Simulation summary

I2 La2 P1 (P-3m1) by optB86b-vdW → ρ 5.37 g/cc, energy relative to the most stable decomposition products -49 meV per atom, density of states at the Fermi energy 0.38 per eV per atom
beta-Ge<sub>3</sub>N<sub>4</sub> (P6<sub>3</sub>/m), uniaxial ε_[0001] = +3%, ε<sub>⊥</sub> = 0 by DFT (PBEsol) → m<sub>h</sub>* (harmonic average over directions) 1.375 m_0, strain energy 12.84 meV per atom, uniaxial stress σ (positive in tension) 11.22 GPa
Hg1 Te2 Zn1 (P-4m2) by DFT (r2SCAN) → magnetization M 0.00 Bohr magnetons per atom
Na1 P1 Sn1 (R3m) by DD-r²SCANH with spin-orbit coupling → calculated E<sub>gap</sub> 1.19 eV [expt.: Na1 P1 Sn1 (P63mc): band gap = 0.95 eV (powder, diffuse reflectance)]